Task: estimate the r2SCAN+U+rVV10 result for CrXeF6 (P2_1/c, No. 14) (remark: without LO-TO splitting).
Answer: highest zone-center phonon frequency 767 cm⁻¹

Task: estimate the vdW-DF-C09 result for Cs2NaZnF6 (Fm-3m, No. 225) (at 16 GPa) (remark: without LO-TO splitting).
Answer: highest zone-center phonon frequency 515 cm⁻¹

Q: What does PET-OMat-S (machine-learned potential) give for InGa3P3Sb (P3m1, No. 156) ((11-20) plane strained biaxially by +1.6%) (remark: without LO-TO splitting)?
A: The highest zone-center phonon frequency is 336 cm⁻¹.

Task: estimate the SevenNet-l3i5 (machine-learned potential) result for dizirconium carbide (P-3m1, No. 164) (remark: without LO-TO splitting).
Answer: highest zone-center phonon frequency 527 cm⁻¹

Task: estimate the r²SCAN result for yttrium dititanate (Cmc2_1, No. 36) (remark: without LO-TO splitting).
Answer: highest zone-center phonon frequency 888 cm⁻¹

Task: estimate the PBEsol result for Y2Si2Se7 (C2/m) (remark: without LO-TO splitting).
Answer: highest zone-center phonon frequency 422 cm⁻¹

Task: estimate the PBEsol result for Mg3Zn2O5 (R-3m, No. 166) (remark: without LO-TO splitting).
Answer: highest zone-center phonon frequency 643 cm⁻¹

Task: estimate the r²SCAN result for tialite (aluminium titanate) (remark: without LO-TO splitting).
Answer: highest zone-center phonon frequency 896 cm⁻¹

Task: estimate the r2SCAN+U result for MnV2O6 (Pbcn) (remark: without LO-TO splitting).
Answer: highest zone-center phonon frequency 874 cm⁻¹

Task: estimate the PBEsol result for InGa3Al2N6 (P3m1, No. 156) (remark: without LO-TO splitting).
Answer: highest zone-center phonon frequency 785 cm⁻¹

Q: What does HSE06 give for BaZn(O2)2 (F222, No. 22) (remark: without LO-TO splitting)?
A: The highest zone-center phonon frequency is 951 cm⁻¹.

Q: What does PBEsol give for VCu2Al (Fm-3m, No. 225) (remark: without LO-TO splitting)?
A: The highest zone-center phonon frequency is 293 cm⁻¹.

Task: estimate the LDA result for CuGaSnTe4 (I-4, No. 82) (remark: without LO-TO splitting).
Answer: highest zone-center phonon frequency 206 cm⁻¹

Q: What does vdW-DF3-opt2 give for xenotime thulium orthophosphate (remark: without LO-TO splitting)?
A: The highest zone-center phonon frequency is 1038 cm⁻¹.
In the lab, it shows a highest zone-centre phonon of 1065 cm⁻¹ (single crystal, 295 K, polarised Raman scattering).

Task: estimate the SevenNet-l3i5 (machine-learned potential) result for CaGaPb (P63/mmc) (remark: without LO-TO splitting).
Answer: highest zone-center phonon frequency 177 cm⁻¹

Task: estimate the PET-OMat-S (machine-learned potential) result for NaAgHgGeSSe3 (P1, No. 1) ((010) plane strained biaxially by -1%) (remark: without LO-TO splitting).
Answer: highest zone-center phonon frequency 342 cm⁻¹

Q: What does PBEsol give for silicon dioxide (Ia-3d, No. 230) (remark: without LO-TO splitting)?
A: The highest zone-center phonon frequency is 1191 cm⁻¹.
As measured, SiO2 (rutile (stishovite), P42/mnm) has a highest zone-centre phonon of 967 cm⁻¹ (Raman scattering).

Q: What does r²SCAN give for AlSiP (R3m, No. 160) (remark: without LO-TO splitting)?
A: The highest zone-center phonon frequency is 499 cm⁻¹.

Task: estimate the SevenNet-0 (machine-learned potential) result for Cu2ZnZrSe4 (I-42m, No. 121) (remark: without LO-TO splitting).
Answer: highest zone-center phonon frequency 234 cm⁻¹

Task: estimate the rVV10 result for AuYTe2 (R3m) (on the lattice of AgYTe2) (remark: without LO-TO splitting).
Answer: highest zone-center phonon frequency 208 cm⁻¹

Task: estimate the HSE06 result for Ta4Mo (R-3m, No. 166) (remark: without LO-TO splitting).
Answer: highest zone-center phonon frequency 221 cm⁻¹

Task: estimate the r²SCAN result for Sr4Cu3Mn2O4S4 (Ibam, No. 72) (remark: has imaginary modes; without LO-TO splitting).
Answer: highest zone-center phonon frequency 526 cm⁻¹

Q: What does EAM (force field) give for Ni3AgCu2 (P3m1, No. 156) (remark: without LO-TO splitting)?
A: The highest zone-center phonon frequency is 280 cm⁻¹.

Q: What does SG4 give for Mg2ZrN2 (P-3m1, No. 164) (remark: without LO-TO splitting)?
A: The highest zone-center phonon frequency is 483 cm⁻¹.